Calculated properties

| compound | space group | method | result | experimental value |
|---|---|---|---|---|
| RbK2LiGe2Si2 | Pnma | HSE06 hybrid DFT | calculated least direct gap 1.87 eV; calculated band gap with spin-orbit coupling 1.85 eV | - |
| orthorhombic Cs2NaGdSb2 | Ibam, orthorhombic | r²SCAN+rVV10 | calculated least direct gap 1.48 eV; calculated band gap with spin-orbit coupling 1.43 eV | - |
| Cs3Bi2I6Cl3 | P-3m1 | rVV10 | calculated least direct gap 1.78 eV | band gap = 2.07 eV |
| monoclinic CuCd(SeO3)2 | P2_1/c, monoclinic | DFT (PBEsol) | calculated least direct gap 0.87 eV | - |
| trigonal Y2H2Br3Cl | P3m1, trigonal | HSE06 hybrid DFT | calculated least direct gap 4.80 eV; calculated band gap with spin-orbit coupling 4.70 eV | - |
| monoclinic LaTaO4 | - | r²SCANh | calculated least direct gap 4.98 eV; density 7.81 g/cm³; energy above competing phases -56 meV/atom | - |
| trigonal GaS | P-3m1, trigonal | r2SCAN meta-GGA | calculated least direct gap 2.21 eV | GaS (P63/mmc): smallest direct gap = 2.79 eV (powder, diffuse reflectance) |
| rhombohedral Cs2Zr(BO3)2 | R-3m, rhombohedral | HSE06 hybrid DFT | calculated least direct gap 5.19 eV; calculated band gap with spin-orbit coupling 5.19 eV | - |
| rhombohedral Li3PbBi3Te7 | R3, rhombohedral | HSE06 hybrid DFT | calculated least direct gap 1.53 eV | - |
| orthorhombic MgZnGeO4 | Imma, orthorhombic | HSE06 hybrid DFT | calculated least direct gap 4.03 eV; calculated band gap with spin-orbit coupling 4.03 eV | - |
| trigonal RbLaSi2Te2O12 | P-3, trigonal | HSE06 hybrid DFT | calculated least direct gap 5.57 eV | - |
| Li4CaP2 | R-3m | r2SCAN meta-GGA | calculated least direct gap 2.49 eV | - |
| tetragonal RbLiSe | P4/nmm, tetragonal | HSE06 hybrid DFT | calculated least direct gap 3.44 eV; calculated band gap with spin-orbit coupling 3.24 eV; calculated least direct gap with spin-orbit coupling 3.31 eV | - |
| rhombohedral GaSn3S7 | R-3, rhombohedral | HSE06 hybrid DFT | calculated least direct gap 1.15 eV | - |
| rhombohedral C8H10CuNS | R3, rhombohedral | HSE06 hybrid DFT | calculated least direct gap 3.63 eV; calculated band gap with spin-orbit coupling 3.42 eV | - |
| C21H14NOP | P21 | HSE06 hybrid DFT | calculated least direct gap 3.06 eV; calculated band gap with spin-orbit coupling 3.06 eV | - |
| Y2CuGe4O12 | P-1 | r²SCAN+U | calculated least direct gap 2.89 eV | - |
| tetragonal AlN | P4_2/mnm, tetragonal | HSE06 hybrid DFT | calculated least direct gap 5.20 eV | AlN (F-43m): smallest direct gap = 5.93 eV (film, spectroscopic ellipsometry) |
| BaMg2Hf2O7 | I4/mmm | r2SCAN meta-GGA | calculated least direct gap 4.61 eV; calculated band gap with spin-orbit coupling 4.16 eV | - |
| monoclinic Rb3LaF6 | C2/m, monoclinic | HSE06 hybrid DFT | calculated least direct gap 7.80 eV; calculated band gap with spin-orbit coupling 7.76 eV | - |
| CaZrO3 | R-3c | HSE06 hybrid DFT | calculated least direct gap 5.51 eV; calculated band gap with spin-orbit coupling 5.50 eV | - |
| monoclinic MgAl4SiP6 | P2_1, monoclinic | HSE06 hybrid DFT | calculated least direct gap 2.41 eV | - |
| monoclinic CsLaP4O12 | P2_1, monoclinic | PBE0 | calculated least direct gap 7.94 eV | - |
| monoclinic GeSe2S | Cc, monoclinic | HSE06 hybrid DFT | calculated least direct gap 2.58 eV | - |
| orthorhombic ordered K0.75Na0.25H | Cmmm, orthorhombic | HSE06 hybrid DFT | calculated least direct gap 4.19 eV; calculated band gap with spin-orbit coupling 4.06 eV | - |
| monoclinic Sn3Se2S2 | C2/m, monoclinic | GW (G0W0@r²SCAN) | calculated least direct gap 1.58 eV; quasiparticle weight at valence top 0.76; quasiparticle weight at conduction bottom 0.78; calculated band gap with spin-orbit coupling 1.19 eV; calculated least direct gap with spin-orbit coupling 1.56 eV | - |
| tetragonal BaGd2PtO5 | P4/mbm, tetragonal | HSE06 hybrid DFT | calculated least direct gap 4.04 eV; calculated band gap with spin-orbit coupling 3.77 eV | - |
| C3H10N10O2 | P-1 | HSE06 hybrid DFT | calculated least direct gap 4.39 eV; calculated band gap with spin-orbit coupling 4.39 eV | - |
| monoclinic C8H18N2NiS2 | Pc, monoclinic | HSE06 hybrid DFT | calculated least direct gap 3.56 eV; calculated band gap with spin-orbit coupling 3.53 eV | - |
| SrCd3O4 | Cmmm | HSE06 hybrid DFT | calculated least direct gap 1.43 eV; calculated band gap with spin-orbit coupling 1.43 eV | - |
| CsSrMoF6 | Imma | r²SCAN+U | calculated least direct gap 3.80 eV | - |
| BiNbO4 | Cmc21 | HSE06 hybrid DFT | calculated least direct gap 3.99 eV; calculated band gap with spin-orbit coupling 3.54 eV; density 7.25 g/cm³; energy above competing phases 27 meV/atom | BiNbO4 (P-1): band gap = 3.36 eV (powder, diffuse reflectance); BiNbO4 (phase not stated): band gap = 3.5 eV, density = 7.297 g/cm³ (from XRD lattice parameters) |